Calculated properties

| crystal | symmetry | case | functional | remark | result | lab value |
|---|---|---|---|---|---|---|
| Sr2CaYS4 | P2/m | - | r2SCAN meta-GGA | - | field gradient Vzz (Ca) 0.49 ×10²¹ V/m²; field gradient's asymmetry (Ca) 0.02; quadrupole coupling size (Ca) 0.487 MHz; highest NQR line (Ca) 0.104 MHz; field gradient Vzz (Y) 0.81 ×10²¹ V/m²; field gradient's asymmetry (Y) 0.56 | - |
| Mn2Fe2NiIrGa2 | P-4m2, tetragonal | - | r2SCAN meta-GGA | - | states at the Fermi level per eV per atom of its element (Mn 3d) 0.46; states at the Fermi level per eV per atom of its element (Fe 3d) 1.12; states at the Fermi level per eV per atom of its element (Ni 3d) 0.40; states at the Fermi level per eV per atom of its element (Ir 5d) 0.55; states at the Fermi level per eV per atom of its element (Ga 4s) 0.026; states at the Fermi level per eV per atom of its element (Ga 4p) 0.23 | - |
| Si(110) contacted by TiSi, with segregated As | - | - | r2SCAN with HSE06 band edges | this method failed its lab check | electron barrier 0.42 eV; hole barrier 0.70 eV | - |
| Sr2Pd3CuGa4 | P-4m2, tetragonal | - | r2SCAN meta-GGA | - | plasma frequency 5.10 eV; rms Fermi velocity 6.49 ×10⁵ m/s; resistivity times mean free path 12.8 ×10⁻¹⁶ Ω m²; lowest plasma frequency 4.03 eV; highest plasma frequency 5.56 eV; resistivity times mean free path along best axis 10.5 ×10⁻¹⁶ Ω m² | - |
| Cu2ScGaO4 | P-3m1, trigonal | H in an interstitial position | r2SCAN with HSE06 band edges | - | unpaired electrons (charge +1) 0.00; unpaired electrons (charge 0) 1; unpaired electrons (charge -1) 0.00 | - |
| Ca7GeN6 | Pbcn, orthorhombic | - | r2SCAN meta-GGA | - | mean Bader charge (Ca) 1.41 e; mean Bader charge (Ge) 1.80 e; mean Bader charge (N) -1.94 e | - |
| Sn0.66Zn0.29Si0.05O1.71 glass | - | - | r2SCAN+rVV10 | a learned potential made the glass | harmonic heat capacity (500 K) 0.477 J/(g K); harmonic heat capacity (600 K) 0.493 J/(g K) | - |
| Cu3AsSe4 | I-42m | - | HSEsol | - | volume 20.8 Å³ per atom | - |
| VCo2Ir | P4/mmm, tetragonal | - | r2SCAN meta-GGA | - | absorption of a small sphere in water (400 to 700 nm) 7.1 μm²/μm³; absorption of a small sphere in water (700 to 1350 nm) 2.5 μm²/μm³ | - |
| HfSnPtSe3S3 | P1, triclinic | - | r2SCAN+rVV10 | - | volume 23.7 Å³ per atom | - |
| Ag6CdBr8 | Fm-3m, cubic | - | r2SCAN+rVV10 | - | shear modulus 11 GPa; Young's modulus 31 GPa | - |
| cubic LaNi2(100) grown on hexagonal AlN(11-20) | - | - | r2SCAN+rVV10 | - | shortest distance across 1.90 Å; interface dipole -0.63 eV | - |
| RbKS | Pnma, orthorhombic | S vacancy | r2SCAN+rVV10 with HSE06 band edges | further charges may be stable | unpaired electrons (charge +2) 0.00; unpaired electrons (charge +1) 1; unpaired electrons (charge 0) 0.00 | - |
| Cu2MnIn | Fm-3m, cubic | - | optB88-vdW | - | magnetic moment 0.92 μB per atom | saturation moment per atom 1 μB (moment per Mn) |
| vivianite-type Mg3(PO4)2·8H2O | - | - | r2SCAN+rVV10 | - | bulk modulus 52 GPa | - |
| TiCuAuIn | F-43m, cubic | - | r2SCAN meta-GGA | - | permittivity at 633 nm (ε1) 4.5; permittivity at 633 nm (ε2) 13 | - |